HfZr2AlC4 (Pmmm) by HSE06 hybrid DFT (remark: doubtful: it includes the strain energy of another functional's geometry) → formation energy -0.49 eV/atom
PtNb4S8 (P63/mmc) by r2SCAN meta-GGA → formation energy -1.14 eV/atom
rock-salt niobium monocarbide (Fm-3m) by r2SCAN meta-GGA → formation energy -0.64 eV/atom [observed: formation enthalpy = -138 kJ/mol (298 K)]
yttrium titanium tantalate (YTiTaO6) (P21/c) by r2SCAN meta-GGA → formation energy -3.49 eV/atom
SrNi2Ge2 (I4/mmm) by r2SCAN meta-GGA → formation energy -0.52 eV/atom
FeCo5 (P4/mmm) by r2SCAN meta-GGA → formation energy 0.00 eV/atom
BaLa2ZnS5 (I4/mcm) by r2SCAN meta-GGA → formation energy -2.18 eV/atom
Ga2IrO6 (Pnnm) by r2SCAN meta-GGA → formation energy -1.36 eV/atom
TaCo2B2 (I4/mmm) by r2SCAN meta-GGA → formation energy -0.50 eV/atom
Y2Zn (Pnma) by r2SCAN meta-GGA → formation energy -0.27 eV/atom
cubic zinc sulphide by PBE+D3 → formation energy -0.82 eV/atom [observed: formation enthalpy = -206 kJ/mol (298 K, thermochemical tables)]
NaCeMoO4 (Imma) by r2SCAN+U → formation energy -2.63 eV/atom
Mg4Hg3S6Se (R3m) by DFT-LDA → formation energy -1.06 eV/atom
La2Y2Ge2O (I4/mmm) by r2SCAN meta-GGA → formation energy -1.60 eV/atom
Co5Al (P-62m) by r2SCAN meta-GGA → formation energy -0.07 eV/atom
Li2Hg2In (P4/mbm) by r2SCAN meta-GGA → formation energy -0.32 eV/atom